Computed values

With DD-r2SCANH with spin-orbit coupling, we obtain for Sc$_2$Rb$_2$Te$_3$S (No. 160) a computed bandgap energy of 1.29 eV.
With DFT-r2SCAN, we obtain for Pd$_2$Nb$_5$Ta$_4$ (No. 2) a modulus of elasticity in shear of 56.2 GPa, a Young modulus of 153 GPa, a transverse contraction ratio of 0.36, a mass per unit volume of 12.2 g/cm3, a bulk modulus B of 189 GPa and an A$_U$ of 0.06.
With DFT-r2SCAN, we obtain for Mg on Al's site next to interstitial Cu in alpha-Al2O3 (R-3c) (remark: the host may rearrange around Mg_Al–Cu_i(-2); Mg_Al–Cu_i can rearrange into a lower defect; the host may rearrange around Cu_i(-1)) an association energy for (Mg$_{Al}$-Cu$_{i}$)$^{2-}$ formed from Mg$_{Al}^{1-}$ + Cu$_{i}^{1-}$ (energy cost of separating the pair) of -0.09 eV.
When unstrained ZrGeO4 (I41/a) is measured, the highest zone-centre phonon is 802 cm⁻¹ (powder, Raman spectroscopy). With DFT-r2SCAN, we obtain for scheelite ZrGeO$_4$ (-0.75% biaxial strain in the (001) plane) (remark: without LO-TO splitting) a highest-frequency Γ mode without LO–TO splitting of 806 1/cm.
With DFT-r2SCAN, we obtain for Nb$_2$SnO$_6$ (No. 160) (remark: signs depend on the cell's orientation) a piezoelectric modulus e$_{15}$ of -2.79 C m⁻², a piezoelectric modulus e$_{22}$ of -0.30 C m⁻², a piezoelectric modulus e$_{31}$ of 0.27 C m⁻² and a piezoelectric modulus e$_{33}$ of -3.73 C m⁻².
Calculations on n-type conduction in PtCa$_4$O$_6$ (No. 167) with HSE06 + spin-orbit coupling yield a peak thermoelectric power factor per relaxation time at 300 K of 19 ×10¹⁰ W/(m K² s), a peak thermoelectric power factor per relaxation time at 600 K of 34 ×10¹⁰ W/(m K² s) and a peak thermoelectric power factor per relaxation time at 900 K of 37 ×10¹⁰ W/(m K² s).
Calculations on Fe$_3$CuSr$_4$O$_{12}$ (No. 123) with r2SCAN+U yield a modulus of elasticity in shear of 88 GPa and a Young modulus of 221 GPa.
With r2SCAN+U+rVV10, we obtain for NH$_4$VO(PO$_4$)·H$_2$O (No. 4) a B/G of 1.54, a longitudinal acoustic velocity of 4.04 km s⁻¹, a transverse sound velocity of 2.38 km s⁻¹, an average speed of sound of 2.64 km s⁻¹, a Debye temperature of 378 K and a minimum lattice thermal conductivity of 1.1 W/m-K.
Calculations on Fe$_2$HBr$_6$ (No. 2) with r2SCAN+U+rVV10 yield a net magnetic moment μ of 0.00 μB/atom.
Calculations on the Cl-Zn pair (Cl$_{O}$–Zn$_{Ga}$) in β-Ga$_2$O$_3$ (No. 12) with DFT-HSE06 yield an association energy for Fermi level at the host's own trapped hole's level (energy cost of separating the pair) of 0.18 eV, an association energy for Fermi energy at mid-gap (energy cost of separating the pair) of 0.99 eV, an association energy for Fermi energy at the conduction band edge (energy cost of separating the pair) of 0.99 eV and an association energy for neutral pair from neutral constituents (energy cost of separating the pair) of 4.20 eV.
Calculations on wurtzite BeTe (P63mc) (at 300 K) with DFT-r2SCAN yield a median mean free path of heat carriers of 140 nm, a median phonon group velocity (heat-carrying modes) of 2.2 km s⁻¹ and a median lifetime of the phonons responsible for heat conduction of 63 ps.
With DFT-PBEsol, we obtain for CdHgMg4S6 (P3m1) (remark: without LO-TO splitting) a highest-frequency Γ mode without LO–TO splitting of 389 1/cm.
With r2SCAN+rVV10, we obtain for the N-terminated tungsten carbide-type TaN(10−12)/TiN(001) interface a work of separation of 1.51 J/m², a W$_{adh}$ (upper limit 2 × metal surface energy) of 1.51 J/m², a contact angle θ of 99 ° and an interfacial spacing d of 1.94 Å.
With DFT-r2SCAN, we obtain for CsN$_3$S$_2$O$_4$ (No. 14) a mean atoms-in-molecules (AIM) charge on Cs of 0.93 e, a mean atoms-in-molecules (AIM) charge on N of -0.16 e, a mean atoms-in-molecules (AIM) charge on S of 2.40 e and a mean atoms-in-molecules (AIM) charge on O of -1.32 e.
Calculations on RbMoO$_6$As (No. 70) with DFT-r2SCAN yield a shortest As–O bond length of 1.66 Å, a shortest Mo–O bond length of 1.70 Å and a shortest Rb–O bond length of 2.99 Å.
Calculations on Co$_3$Sr$_4$TeO$_{12}$ (No. 148) with r2SCAN+U yield a volume of 11.8 Å3/atom.